LiCuCl3 [Cmc21] by r2SCAN+D3(BJ) -> D_calc 2.983 g/cc, average nearest-neighbour interatomic distance 2.280 angstrom, lattice parameter along the a axis 3.922 angstrom, unit cell dimension b 17.07 angstrom, cell parameter along the c axis 5.883 angstrom, mean distance d_avg of the 4 nearest atoms from the Cu site 2.263 angstrom
WC-type ZrS [P-6m2], -2% biaxial strain in the (10-10) plane by PBEsol -> volume per atom 16.9 Å^3/atom [observed: unstrained ZrS (P4/nmm): volume 19.88 Å³/atom (diffraction)]
LaRhSn3 [I4mm] by r2SCAN (remark: metallic, and in good metals electrons carry most of the heat) -> electronic contribution to the thermal conductivity at 300 K (Wiedemann–Franz law) 25 W/(m K), bulk-to-shear modulus ratio 2.70, longitudinal sound velocity 3.94 km s⁻¹, transverse acoustic velocity 1.96 km s⁻¹, average sound velocity 2.20 km s⁻¹, T_D 224 K, κ_min 0.51 W/(m K)
RbNaPuBr6 [P-31c] by r2SCAN+rVV10 -> unsigned on-site spin magnetic moment (Pu, w/ SOC) 3.81 μB, total spin magnetic moment with spin-orbit coupling 3.86 μB per formula unit
Cd4ZnTe5 [R3m], antisite Te on the Cd sublattice (Te_Cd), site 3a at 0 0 0.2 by r2SCAN+rVV10 with HSE06 band edges -> zero-phonon line for hole capture in charge state -1 1.07 eV, Franck–Condon relaxation energy on hole trapping by the -1 charge state 0.61 eV, vertical emission energy for radiative hole capture by the -1 state 0.45 eV, photoluminescence linewidth at 300 K for recombination of a valence-band hole with the defect in charge state -1 0.42 eV
Mg3Rh2Ga2 [R-3m] by r2SCAN -> formation enthalpy -0.55 eV atom⁻¹
MnZnGa2 [P4/mmm] by r2SCAN -> ħω_p (intraband, unscreened) 5.59 eV, position of the lowest plasmon resonance 14.72 eV, plasmonic quality factor −ε_1/ε_2 at 633 nm 0.15, solar absorptance α_s (opaque) 35 %, luminous transmittance T_lum for a 10 nm thin film 14 %, width of the energy range where the principal components of Re ε differ in sign 0.00 eV
Ba4FeTaO8 [Cmmm] by r2SCAN -> net spin moment 0.00 μB per atom
Ag3Mo2O8 [Cmce] by r2SCAN -> N(E_F) 0.19 per eV per atom
Co6Pt12Cu [R-3] by r2SCAN -> worst-axis ρ_0λ 15.8 ×10⁻¹⁶ Ω m², transport spin polarisation 61 %
La2Rh3Ni [R-3m], Au at the Rh position (Au_Rh), 1 in 12 by optB88-vdW (remark: doubtful: it includes the strain energy of another functional's geometry) -> ΔE_sub 0.14 eV
Y2Mo3Si4 [P21/c] by r2SCAN -> formation enthalpy -0.69 eV atom⁻¹